Calculated properties

| Formula | Symmetry | Case | Method | Remark | Result | lab value |
|---|---|---|---|---|---|---|
| half-Heusler BiPtY | - | - | r2SCAN+rVV10 | - | volumetric mass density 11.01 g/cm³; formation energy with respect to competing phases -161 meV/atom; cohesive energy per atom 5.49 eV/atom; density of states at the Fermi energy 0.01 per eV per atom | - |
| Mg2O6SnTi | R3, rhombohedral | - | mBJ | - | directionally averaged hole effective mass (harmonic mean) 2.063 m0 | - |
| anti-K2NiF4-type As2Ba4O | - | - | r2SCAN+rVV10 | - | volume 32.5 Å³ per atom | - |
| MnRh2Sb | I4/mmm, tetragonal | - | r2SCAN meta-GGA | - | total magnetic moment per atom 1.12 μB/atom | - |
| BaZnGa | P63/mmc | - | r2SCAN meta-GGA | - | ΔEf -0.37 eV/atom | - |
| In4Ti3 | P4/mbm, tetragonal | - | DFT (PBEsol) | - | net transport spin polarization along the majority-spin direction 0.0 % | - |
| NiO6Pb2W | I4/m, tetragonal | - | MACE-MPA-0 (machine-learned potential) | - | volume 13.1 Å³ per atom | - |
| AsSbSe2Te | - | sheet | r2SCAN meta-GGA | doubtful | ionisation energy 5.61 eV | - |
| AgMnCrO5 | C2/c | - | r2SCAN+rVV10 | - | volume 11.6 Å³ per atom | - |
| Tl2MnPt3S6 | P-3m1 | - | r2SCAN meta-GGA | - | volumetric mass density 7.85 g/cm³; formation energy with respect to competing phases 9 meV/atom; cohesive energy per atom 4.13 eV/atom | - |
| FI3Rb4 | Pm-3m, cubic | - | DFT (PBEsol) | - | volumetric mass density 3.456 g/cm³; average distance from each atom to its closest neighbor 3.545 Å; unit-cell parameter a 7.089 Å; mean separation ⟨d⟩ between iodine and its 6 closest neighbors 3.545 Å; mean separation ⟨d⟩ between fluorine and its 6 closest neighbors 3.545 Å | - |
| c-BN | - | - | DFT (PBEsol) | - | isotropic average of the lattice thermal conductivity tensor at room temperature 870.6 W/(m·K); average lattice thermal conductivity of the isotopically pure crystal at room temperature 1831 W/(m·K) | thermal conductivity = 6 W/(cm K) (cubic, 300 K) |
| GaIn5Se3Te3 | Cm, monoclinic | sheet, layer number N = 1 | r2SCAN+D3(BJ) | - | cleaving energy 0.24 J m⁻² | - |
| BiO2 | P42/mnm, tetragonal | - | HSE06 hybrid DFT | - | ΔEf -0.77 eV/atom | - |
| B2GeNb2 | P63/mmc, hexagonal | - | r2SCAN meta-GGA | - | logarithmically averaged phonon energy ħω_log 23.2 meV; r2SCAN London penetration depth λL in the clean limit 50 nm; r2SCAN superconducting coherence length in the clean limit 1818 nm; λ⟨ω²⟩ (r2SCAN) 437 meV² | - |
| CaCd2P2 | P-3m1, trigonal | - | PBE+D3(BJ) | - | volume 21.8 Å³ per atom | volume = 22.28 Å³/atom (diffraction) |
| AsGeSe | Pnna, orthorhombic | - | r2SCAN meta-GGA | - | ΔEf -0.21 eV/atom | - |
| Pt2SbTe | R-3m | - | r2SCAN+rVV10 | - | volume 22.5 Å³ per atom | - |
| BiPbTe3 | R3m, rhombohedral | - | r2SCAN with spin-orbit coupling | - | average band spin splitting at the Fermi energy calculated with r2SCAN 61 meV | - |
| B6Y | Pm-3m, cubic | under 5 GPa | DFT (PBE) | - | computed band-gap energy 0.00 eV | - |
| Bi2OsSc3Zr3 | P-62m, hexagonal | - | r2SCAN meta-GGA | - | ΔEf -0.51 eV/atom | - |
| CuNiSi | P-62m, hexagonal | - | r2SCAN meta-GGA | - | G-modulus 56.3 GPa; Young's modulus 153 GPa | - |
| InBN2 | P3m1 | - | PW91 | - | ΔEf -0.01 eV/atom | - |
| cubic Laves phase LaRh2 | - | - | DFT (PBEsol) | - | DOS within ~0.2 eV of EF 0.476 states/eV per atom; Drude ħω_p (rms average over x, y and z) 3.554 eV; direction-averaged ρλ 18.13 10⁻¹⁶ Ω m² | - |
| CNNaO | R3m, rhombohedral | ε_biax = +1.2% in the (0001) plane | HSEsol | - | computed min. direct gap 6.060 eV | - |
| Na3As-type Na3Sb | - | ε_biax = +1% in the (0001) plane | DFT (PBEsol) | - | volume 29.2 Å³ per atom | unstrained Na3Sb (P63/mmc): volume = 29.48 Å³/atom (diffraction) |
| Cl2Fe | P21/c, monoclinic | - | r2SCAN+rVV10 | - | volume 21.0 Å³ per atom | Cl2Fe (R-3m): volume = 21.91 Å³/atom (diffraction) |
| Rb4Fe3F13 | P2/m | - | r2SCAN+U | - | volumetric mass density 3.84 g/cm³; formation energy with respect to competing phases 17 meV/atom | - |
| zinc blende AlP | F-43m, cubic | - | PET-MAD-S 1.6+D3(BJ) (machine-learned potential) | - | isotropic average of the lattice thermal conductivity tensor at room temperature 121.0 W/(m·K); average lattice thermal conductivity of the isotopically pure crystal at room temperature 121.0 W/(m·K) | thermal conductivity = 90 W/(m K) (zincblende, 298 K) |
| Ga2IrPtY | P4/nmm, tetragonal | - | DFT (PBE) | - | G-modulus 27.7 GPa; Young's modulus 78 GPa | - |
| rock-salt HfN | Fm-3m | at 6 GPa | PET-OMAD-S (machine-learned potential) | - | modulus of rigidity (Hill average) 163.0 GPa; VRH-averaged elastic modulus E 405.6 GPa; single-crystal elastic constant C11 624.1 GPa; single-crystal elastic constant C12 84.58 GPa; single-crystal elastic constant C44 114.8 GPa; Poisson's ratio νH in the Hill approximation 0.244 | HfN (Fm-3m) at ambient pressure: shear modulus = 141 GPa (isotropic average), C44 = 150 GPa (295 K, neutron scattering); HfN (cubic, Fm-3m) at ambient pressure: Poisson's ratio = 0.25; HfN (rock salt, Fm-3m) at ambient pressure: Young's modulus = 411 GPa, C11 = 679 GPa, C12 = 119 GPa |
| TaC2 | P6/mmm | - | TPSS | - | DOS within ~0.2 eV of EF 0.436 states/eV per atom; average Fermi velocity 7.852 10⁵ m/s | - |